## CdNiPuO6 [C2/c]
HSE06 hybrid DFT results
calculated E_gap: 2.43 eV

## CaSb2Zr [#8]
HSE06 hybrid DFT results
calculated E_gap: 0.00 eV

## CrF5Hg [#15]
HSE06 hybrid DFT results
calculated E_gap: 3.91 eV

## PbPtSe [#198]
HSE06 hybrid DFT results
calculated E_gap: 0.13 eV

## Au2MgYZn2 [#164]
revTPSS results
calculated E_gap: 0.00 eV

## Mg0.733Zn0.267SiAs2 [I-42d], random alloy
HSE06 hybrid DFT results
calculated E_gap: 1.82 eV

## In2O3 [#36], -1.5% equibiaxial strain in (001)
DFT (PBEsol) results
calculated E_gap: 1.23 eV
expt.: unstrained In2O3 (cubic bixbyite, Ia-3): band gap = 2.9 eV

## MoHg7As6P7 [R3]
HSE06 hybrid DFT results
calculated E_gap: 0.37 eV

## Ag7Cl12Na [#204]
HSE06 hybrid DFT results
calculated E_gap: 0.00 eV

## O3Sc2 [#167]
DD-RSH-CAM results
calculated E_gap: 7.49 eV
expt.: O3Sc2 (Ia-3): band gap = 5.7 eV

## Fe2O5Rb4 [#15]
HSE06 hybrid DFT results
calculated E_gap: 3.84 eV

## La8Pt2Rh3 [#12]
r2SCAN meta-GGA results
calculated E_gap: 0.00 eV

## Ca2AgGaTe4 [I-42m]
r2SCAN+rVV10 results
calculated E_gap: 1.64 eV

## AgCdCsTe2 [#62]
HSE06+D3 results
calculated E_gap: 1.33 eV

## LaRh2Zn3 [#191], [1-100] axis strained by +2%, remaining dimensions unchanged
HISS results
calculated E_gap: 0.00 eV

## BaCINO(001) surface [#62], slab thickness = 11.8 Å
HSE12s results
calculated E_gap: 5.00 eV

## alpha-Bi2O3 [#14]
optB88-vdW results
calculated E_gap: 2.34 eV
expt.: band gap = 2.9 eV

## C3Mo2Zr2 [#166]
HSE06 hybrid DFT results
calculated E_gap: 0.00 eV

## In2S5Zn2 [#160], geometry: r2SCAN-rVV10
HISS results
calculated E_gap: 1.19 eV
expt.: band gap = 2.7 eV (IIIa, 300 K, direct, E perpendicular to c, absorption)

## Cr3Se8 [#148]
HSE06 hybrid DFT results
calculated E_gap: 0.23 eV

## AlIr2YZr [#119]
HSEsol results
calculated E_gap: 0.00 eV

## LiCuSbO4 [Imma]
HSE06 hybrid DFT results
calculated E_gap: 3.34 eV

## Ba2CaO6Se [#225]
evGW0@PBEsol results
calculated E_gap: 4.81 eV

## Tl2TcI4Cl2 [C2/m]
HSE06 hybrid DFT results
calculated E_gap: 1.64 eV

## LaLuO2 [R-3m]
r2SCAN meta-GGA results
calculated E_gap: 0.00 eV

## Ge3Ni [#2]
r2SCAN meta-GGA results
calculated E_gap: 0.00 eV

## Ba5Pd6 [#65]
r2SCAN meta-GGA results
calculated E_gap: 0.00 eV

## Al3CN3Nb [#156]
HSE06 hybrid DFT results
calculated E_gap: 0.00 eV

## Fe3Te2 [#72]
HSE06 hybrid DFT results
calculated E_gap: 0.00 eV

## fluorite O2Pa
r2SCAN meta-GGA results
calculated E_gap: 0.00 eV

## Ba2HoInSe5 [#36]
HSE06 hybrid DFT results
remark: 4f levels left out
calculated E_gap: 2.05 eV

## H5KRb4 [#166], -3% equibiaxial strain in (0001)
DSH results
calculated E_gap: 5.72 eV